{"compound": "PrZn3WN5", "space_group": "P1", "method": "r2SCAN", "remark": "4f moments left out", "magnetic moment per atom [μ_B/atom]": 0.00}
{"compound": "LaPdPtGa2", "space_group": "P4/nmm", "method": "r2SCAN", "computed band-gap energy [eV]": 0.00}
{"compound": "baddeleyite-type hafnia", "system": "Sc atom occupying a Hf lattice site next to interstitial F", "method": "r2SCAN", "remark": "Sc_Hf–F_i(0) can rearrange into a lower defect; the host may rearrange around Sc_Hf–F_i(0); the host may rearrange around Sc_Hf–F_i(-1); Sc_Hf–F_i can rearrange into a lower defect", "acceptor level (-1/0) above Ev [eV]": 0.25}
{"compound": "VMoPt2", "space_group": "Cmmm", "method": "r2SCAN+SOC", "MAE density [MJ/m³]": 0.99, "magnetocrystalline anisotropy energy [meV per magnetic atom]": 0.36}
{"compound": "Cs2Ni3Se4", "space_group": "Fmmm", "system": "mobile holes (h⁺)", "method": "r2SCAN+SOC", "remark": "The undoped crystal's own electrons and holes change the coefficient by 10 μV/K or more up to 10¹⁸ per cm³ at 600 K and up to 10¹⁹ at 900 K, and the second set's often at heavier doping and lower temperature too. Those values, of which some even have their sign reversed, hang on the gap, and on giving electrons and holes the same relaxation time. r2SCAN usually makes a gap too narrow. HSE06 gives these bands a gap of 1.93 eV", "Seebeck coefficient α for a doping density of 1e+18/cm³ at 600 K [uV/K]": 646, "Seebeck coefficient α for a doping density of 1e+19/cm³ at 600 K [uV/K]": 509, "Seebeck coefficient α for a doping density of 1e+20/cm³ at 600 K [uV/K]": 312, "Seebeck coefficient α for a doping density of 1e+21/cm³ at 600 K [uV/K]": 113}
{"compound": "C7H8N2S", "space_group": "P21/c", "method": "r2SCAN+rVV10", "mean Bader effective charge QB of C [e]": 0.19, "mean Bader effective charge QB of H [e]": 0.11, "mean Bader effective charge QB of N [e]": -1.26, "mean Bader effective charge QB of S [e]": 0.29}
{"compound": "Y2Pd4ZnAl3", "space_group": "P-4m2", "method": "r2SCAN", "reflectivity for light of wavelength 450 nm [%]": 47, "reflectivity for light of wavelength 550 nm [%]": 64, "reflectivity for light of wavelength 633 nm [%]": 72, "reflectivity for light of wavelength 650 nm [%]": 73}
{"compound": "Zr2TiSi2 (100)", "space_group": "P4/mbm", "system": "thickness t = 3.4 Å", "method": "r2SCAN", "computed band-gap energy [eV]": 0.00}
{"compound": "TaPt6Pb", "space_group": "P4/mmm", "method": "PBEsol", "bulk modulus B [GPa]": 223}
{"compound": "geikielite (MgTiO3)", "space_group": "R-3", "method": "r2SCAN", "phonon cut-off frequency ν_max [cm-1]": 815, "highest LO phonon frequency at Γ [cm-1]": 815, "arithmetic mean of the phonon frequencies [cm-1]": 404, "Debye temperature θD from the average phonon frequency [K]": 775, "largest frequency gap in the phonon band structure [cm-1]": 0, "E_ZPE [meV/atom]": 75.1, "expt.": "Debye temperature 687 K (from elastic constants, from the density and sound velocities measured by Liebermann)"}
{"compound": "Mo2Ru2CoIrSi6", "space_group": "Fmm2", "method": "BEEF-vdW", "volume [Å³/atom]": 15.4}
{"compound": "RuIr6Ni", "space_group": "P4/mmm", "method": "SOGGA", "near-Fermi-level density of states (DOS, window half-width ≈ 0.2 eV) [states/eV per atom]": 1.009}
{"compound": "BaMgO2", "space_group": "P3121", "method": "BEEF-vdW", "E_form [eV per atom]": -2.70}
{"compound": "Sr2MgPd2Zn", "space_group": "Ibam", "method": "r2SCAN", "E_form [eV per atom]": -0.52}
{"compound": "LaYMgGa", "space_group": "F-43m", "method": "r2SCAN", "dip position in the reflection spectrum [nm]": 420, "dip reflectance [%]": 56}
{"compound": "SrMgCo(PO4)2", "space_group": "P-1", "method": "r2SCAN+U", "root mean square displacement (RMSD) of Co along the crystallographic a axis at 298 K [Å]": 0.083, "RMS atomic displacement (Co, b axis, 298 K) [Å]": 0.089, "rms displacement of Co along c at 298 K [Å]": 0.080, "root mean square displacement (RMSD) of P along the crystallographic a axis at 298 K [Å]": 0.068, "RMS atomic displacement (P, b axis, 298 K) [Å]": 0.088, "rms displacement of P along c at 298 K [Å]": 0.078}
{"compound": "PuNbO4", "space_group": "C2/c", "method": "r2SCAN+U", "nearest-neighbour bond length d(Nb–O) [Å]": 1.86, "nearest-neighbour bond length d(Pu–O) [Å]": 2.42}
{"compound": "HfPdSn(110) grown on cubic gallium nitride (110)", "method": "r2SCAN+rVV10", "work of separation [J/m^2]": 2.66, "shortest interatomic distance across the interface [Å]": 2.06, "interface dipole potential step ΔV [eV]": -0.20}
{"compound": "PbSnTeSe", "space_group": "P21/m", "system": "+1.2% shear deformation between [100] and [010]", "method": "PBEsol", "lowest optical-branch frequency at the BZ center (negative for an imaginary mode) [cm-1]": 31.68}
{"compound": "MgPdGa5", "space_group": "P4/mmm", "method": "r2SCAN", "Pd 4d orbital occupancy per atom": 9.2, "band center ε_4d − EF of occupied Pd states [eV]": -4.24, "Ga 4s orbital occupancy per atom": 1.2, "band center ε_4s − EF of occupied Ga states [eV]": -6.25, "Ga 4p orbital occupancy per atom": 2.1, "band center ε_4p − EF of occupied Ga states [eV]": -4.03}
{"compound": "Si2BAs", "space_group": "I-42d", "method": "r2SCAN", "rms displacement of Si along c at 298 K [Å]": 0.067, "u_rms of Si perpendicular to c at 298 K [Å]": 0.067, "rms displacement of B along c at 298 K [Å]": 0.068, "u_rms of B perpendicular to c at 298 K [Å]": 0.071, "rms displacement of As along c at 298 K [Å]": 0.066, "u_rms of As perpendicular to c at 298 K [Å]": 0.064}
{"compound": "NiRuPt2", "space_group": "Pmmm", "method": "r2SCAN", "Ni 3d projected DOS at the Fermi level (states/eV per Ni atom)": 1.33, "Ru 4d projected DOS at the Fermi level (states/eV per Ru atom)": 1.37, "Pt 5d projected DOS at the Fermi level (states/eV per Pt atom)": 0.73}
{"compound": "Ta4Mo3", "space_group": "C2/m", "method": "r2SCAN", "volume [Å³/atom]": 16.8}
{"compound": "TiMn2AlC2", "space_group": "P63/mmc", "method": "r2SCAN", "plasma energy ħω_p [eV]": 2.73, "Fermi velocity vF (rms) [×10⁵ m/s]": 2.69, "λ × ρ0 [×10⁻¹⁶ Ω m²]": 21.7, "lowest plasma frequency ωp [eV]": 0.93, "ωp,max [eV]": 3.28, "resistivity–mean free path product along the best axis [×10⁻¹⁶ Ω m²]": 15.6}